{"compound": "L10 CoPt", "system": "+2% uniaxial deformation along [001]", "method": "DFT-r2SCAN", "electronic density of states near the Fermi level (within about 0.2 eV) [states/eV per atom]": 0.731, "Fermi-surface average of v_F [10⁵ m/s]": 4.771, "DOS spin polarization near E_F [%]": -58.56, "largest on-site spin moment [μB]": 2.172, "strain energy per atom [meV/atom]": 3.547, "uniaxial stress σ (positive in tension) [GPa]": 4.211, "measured": "CoPt (P4/mmm): ordered moment = 1.7 μB (for Co, on a powder)"}
{"compound": "rhombohedral La3FeBi", "space_group": "R3m", "system": "(0001) biaxial strain, ε = +1%", "method": "vdW-DF3-opt1", "electronic density of states near the Fermi level (within about 0.2 eV) [states/eV per atom]": 0.873, "strain energy per atom [meV/atom]": 1.862, "mean in-plane stress σ_∥ (positive = tensile) [GPa]": 1.090}
{"compound": "tetragonal CrMoNi8", "space_group": "P4/m", "method": "BEEF-vdW", "electronic density of states near the Fermi level (within about 0.2 eV) [states/eV per atom]": 1.232}